Computed values

Task: estimate the rVV10 result for C₆H₁₂N₂O₈ (P-1) (P = 4 GPa).
Answer: cell volume per atom 7.5 A^3/atom
In the lab, C6H12N2O8 (P-1) at ambient pressure shows a volume of 8.99 Å³/atom (120 K, diffraction).

Task: estimate the r2SCAN meta-GGA result for Ir₂Y₂Zn₃ (C2/m).
Answer: electronic density of states N(E_F) with SO coupling 0.46 per eV per atom and cohesive energy per atom with spin-orbit coupling (SOC) 4.26 eV atom⁻¹

Q: What does r2SCAN meta-GGA give for an interstitial oxygen atom in CoFe₂Sn (F-43m)?
A: The excess volume of the cell with one added O atom over the pristine cell is 12.7 Å3 and the net spin moment change of the simulation cell after inserting one oxygen atom is 1.91 μB.

Q: What does SevenNet-l3i5 (machine-learned potential) give for ScPdCuGe2 (I-4m2) (-1.2% biaxial strain in the (001) plane)?
A: The energy relative to the unstrained structure is 1.770 meV per atom and the mean biaxial stress (tension positive) is -1.452 GPa.

Q: What does r2SCAN meta-GGA give for Cu₂GeP₂ (I-42d)?
A: The cell volume per atom is 16.3 A^3/atom.

Task: estimate the r2SCAN + spin-orbit coupling result for Na₂PdS₂ (Immm).
Answer: valence-band spin splitting 0.00 meV, k-linear spin-splitting coefficient of the valence band 0.00 eV Å, conduction-band spin splitting Δ_c 0.00 meV and conduction band spin splitting parameter α_c 0.00 eV Å

Q: What does r2SCAN meta-GGA give for K₃NaSi₄ (P2₁/c)?
A: The electron Fröhlich parameter α_e is 1.82, the electron polaron binding energy is 34 meV, the Fröhlich coupling constant α for holes is 3.12, the polaron binding energy E_p (holes) is 61 meV and the mean longitudinal optical phonon energy is 18 meV.

Q: What does r2SCAN+rVV10 give for C₁₁H₁₉Cl₂NO₃RuS₂ (P-1)?
A: The occupation n_3p per Cl atom is 5.6 and the occupied Cl 3p band center relative to the valence band maximum is -2.38 eV.

Q: What does r2SCAN+rVV10 give for Al₂BiSb (I-42d)?
A: The bulk modulus B is 52 GPa.

Task: estimate the MS-B86bl result for Ga₂S₃SeTl₂ (Cm) (remark: doubtful: it includes the strain energy of another functional's geometry).
Answer: enthalpy of formation -0.51 eV atom⁻¹

Task: estimate the r2SCAN + spin-orbit coupling result for electrons in BaP3 (P21/c).
Answer: maximum PF/τ at 300 K 25 ×10¹⁰ W/(m K² s), maximum PF/τ at 600 K 44 ×10¹⁰ W/(m K² s) and maximum PF/τ at 900 K 54 ×10¹⁰ W/(m K² s)

Q: What does r2SCAN meta-GGA give for Ag₃CaGa₂ (Cmmm) (biaxially strained by +2% in the (001) plane, cell otherwise fixed)?
A: The lowest ω_opt(Γ) (< 0 if imaginary) is 52.95 1/cm.